PET-OMAD-S (machine-learned potential) predicts that zinc-blende AlP ((110)-plane biaxial strain: +1.6%) has a volume per atom of 20.9 Å3/atom. PBEsol predicts that elpasolite Cs2NaScF6 (Fm-3m) has a volume per atom of 17.0 Å3/atom. r2SCAN predicts that SnPbO3 (R3c) has a volume per atom of 13.7 Å3/atom. Experimentally, SnPbO3 (Fd-3m) has a volume of 15.39 Å³/atom (diffraction). r2SCAN predicts that gamma AlTi has a volume per atom of 16.1 Å3/atom.